Computed values

barium tungsten oxide Ba<sub>4</sub>WO<sub>7</sub> (space group P2<sub>1</sub>) by HSE -> magnetic moment 0.00 μ_B/atom
potassium scandium thallium chloride K<sub>2</sub>ScTlCl<sub>6</sub> (space group R3), ordering with R3 symmetry, 80% of pairs unlike by PET-OMat-S (machine-learned potential) -> E<sub>form</sub> -2.04 eV/atom
Ho<sub>3</sub>SbO<sub>3</sub> (space group C2/m) by r²SCAN -> Fröhlich α (holes) 1.44, polaron binding energy for holes 63 meV, polaron effective mass m<sub>p</sub>* (holes) 0.54 mₑ, average LO phonon energy 42 meV
intermetallic Fe<sub>4</sub>CoGa (space group P3m1), double counting: fixed, bands: pbesol, kelvin: 600 by PBEsol+DMFT at 600 K with a fixed double counting -> proportion of states on the magnetic ions at the poorer edge of the DMFT band gap, defined as 0 if the gap is absent or set by a broad band 0.00 %, DMFT average long-lived local moment per Fe atom 1.83 Bohr magnetons
Zr<sub>2</sub>As<sub>2</sub>TeS (space group Imm2) by HSE -> theoretical band gap 0.00 eV
bismuth tin telluride BiSnTe (space group P-3m1) by r²SCAN+rVV10 -> mass per unit volume 7.80 g/cm^3, ΔE vs. competing phases 44 meV/atom, E<sub>coh</sub> per atom 2.98 eV/atom, N(E<sub>F</sub>) 0.01 per eV per atom
barium nickel plutonium oxide BaNiPuO<sub>6</sub> (space group C2/c) by r²SCAN+U -> magnitude of e²qQ/h at the Ni site 11.9 MHz, highest nuclear quadrupole resonance frequency of nickel 5.97 MHz
Ca2Zn2Ge3 (space group Cmcm) by r²SCAN -> imaginary dielectric function ε<sub>2</sub> (interband only) at 3 eV 22, imaginary dielectric function ε<sub>2</sub> (interband only) at 5 eV 6.1
Mn3As (space group Cmcm) by r²SCAN -> one-dimensional r.m.s. amplitude of vibration of manganese atoms at 298 K 0.095 Å, one-dimensional r.m.s. amplitude of vibration of arsenic atoms at 298 K 0.081 Å
nickel gallium germanide Ni<sub>4</sub>Ga<sub>2</sub>Ge<sub>5</sub> (space group R-3m), slab: large by r²SCAN (remark: −0.01 eV on another face) -> hydrogen adsorption energy calculated with the r²SCAN functional -0.28 eV
barium palladium oxide BaPdO<sub>3</sub> (space group P6<sub>3</sub>cm) by HSE -> theoretical band gap 3.30 eV
DyPS4 (space group I4_1/acd), Mg_Dy, Wyckoff position 8a (0, 0.25, 0.38) by r²SCAN with HSE06 band edges -> photoluminescence linewidth at 300 K for recombination of a conduction-band electron with the defect in charge state 0 0.42 eV
GaAs(100) with a ScSb overlayer by r²SCAN with HSE06 band edges (remark: this method failed its lab check) -> electron Schottky barrier 0.58 eV, hole Schottky barrier 0.64 eV
Cu2MgSiTe3S (space group Cm), 600 K by r²SCAN+rVV10 -> median MFP of heat-carrying phonons 55 nm, median heat-carrier speed 2.0 km s⁻¹, median relaxation time τ of the heat carriers 23 ps
SrPbFeBiO<sub>6</sub> (space group F-43m) by GGA-PBEsol (remark: not the ground state) -> magnetic moment 0.29 μ_B/atom
gallium aluminum antimonide Ga<sub>3</sub>AlSb<sub>4</sub> (space group P-43m), gallium vacancy (VGa) by r²SCAN+rVV10 with HSE06 band edges (remark: further charges may be stable) -> E<sub>ZPL</sub> (electron capture, initial charge -2) 0.58 eV, reorganization energy for electron capture by the q = -2 defect 0.19 eV, mean phonon energy E<sub>ph</sub> for capture of an electron by the -2 charge state 18 meV, Huang–Rhys factor (lower bound) for electron capture in the -2 charge state 10.3, classical ΔE<sub>b</sub> for nonradiative electron capture at charge -2 0.21 eV, E<sub>em</sub> (radiative e⁻ capture, initial charge -2) 0.39 eV
K<sub>2</sub>Na<sub>2</sub>Sm<sub>4</sub>Ta<sub>2</sub>O<sub>13</sub> (space group C2/c) by r²SCAN -> per-atom electron population of the occupied K(3p) states 6.0, occupied K 3p band center relative to the valence band maximum -12.39 eV, per-atom electron population of the occupied Sm(5d) states 1.2, occupied Sm 5d band center relative to the valence band maximum -2.12 eV, per-atom electron population of the occupied Ta(5d) states 2.5, occupied Ta 5d band center relative to the valence band maximum -3.31 eV
PaAgSbN (space group P4/nmm) by r²SCAN -> E<sub>form</sub> -1.08 eV/atom
cesium sodium silver fluoride Cs<sub>2</sub>NaAgF<sub>6</sub> (space group Fm-3m) by r²SCAN -> formation energy relative to the convex hull 0.0 meV/atom, E<sub>coh</sub> per atom 3.43 eV/atom, mass per unit volume 4.90 g/cm^3
magnesium yttrium boride MgY<sub>2</sub>B<sub>6</sub> (space group P6/mmm) by MS-B86bl -> theoretical band gap 0.00 eV
RhHg2 (space group P4/mmm) by r²SCAN -> cell volume per atom 21.2 Å^3/atom; vs experimental value: volume 20.70 Å³/atom (diffraction)
TlPb3Se4 (space group Cmmm) by r²SCAN+rVV10 -> mass per unit volume 8.32 g/cm^3, ΔE vs. competing phases 25 meV/atom, E<sub>coh</sub> per atom 3.38 eV/atom, N(E<sub>F</sub>) 0.39 per eV per atom
BaTeS<sub>3</sub> (space group Pnma), native sulfur interstitial (S<sub>i</sub>), Δμ at the growth limit of lowest defect ΔH<sub>f</sub> by r²SCAN+rVV10 with HSE06 band edges (remark: further charges may be stable) -> ΔE<sub>f</sub>(q = +2) with the Fermi energy at the VBM -0.46 eV, ΔE<sub>f</sub>(q = +1) with the Fermi energy at the VBM 0.37 eV, ΔE<sub>f</sub>(q = 0) with the Fermi energy at the VBM 0.89 eV, ΔE<sub>f</sub>(q = -1) with the Fermi energy at the VBM 2.89 eV, ΔE<sub>f</sub>(q = -2) with the Fermi energy at the VBM 4.96 eV
nickel plutonium fluoride NiPuF<sub>6</sub> (space group R-3) by r²SCAN+U -> Ni spin moment magnitude (with SOC) 1.75 Bohr magnetons, Pu spin moment magnitude (with SOC) 3.33 Bohr magnetons, net spin magnetisation including spin-orbit coupling 1.84 μB per formula unit